Task: estimate the r²SCAN result for La4CoIn12 (Im-3m).
Answer: mean atomic volume 25.6 Å^3/atom

Task: estimate the r²SCAN result for LaCoRuGe2 (I-4m2).
Answer: mean atomic volume 18.0 Å^3/atom

Task: estimate the r²SCAN result for a substitutionally disordered alloy of Nb2.25Ti0.75B4 (Immm).
Answer: mean atomic volume 10.3 Å^3/atom

Q: What does r²SCAN give for LaRu2YZn (Imm2)?
A: The mean atomic volume is 20.6 Å^3/atom.

Q: What does r2SCAN+rVV10 give for Ba6P3S (P21/c)?
A: The mean atomic volume is 37.5 Å^3/atom.

Task: estimate the rev-vdW-DF2 result for Hf2S4Se6Sn3 (P3m1).
Answer: mean atomic volume 24.5 Å^3/atom

Q: What does r2SCAN+rVV10 give for Br2Rh2SeTe (Cm)?
A: The mean atomic volume is 23.9 Å^3/atom.

Task: estimate the r²SCAN result for BaGeO2(SO4) (P-1).
Answer: mean atomic volume 14.7 Å^3/atom

Q: What does GGA-PBEsol give for AgScSe2 (P3m1)?
A: The mean atomic volume is 23.0 Å^3/atom.

Q: What does r2SCAN+rVV10 give for SeSi (C2/m)?
A: The mean atomic volume is 26.2 Å^3/atom.

When BNi3 (Pnma) is measured, the volume is 9.48 Å³/atom (293 K, diffraction).
Task: estimate the r²SCAN result for BNi3 (Cmcm).
Answer: mean atomic volume 9.1 Å^3/atom

Task: estimate the MACE-MPA-0 (machine-learned potential) result for Y4CuZn2Ga (R-3m).
Answer: mean atomic volume 22.5 Å^3/atom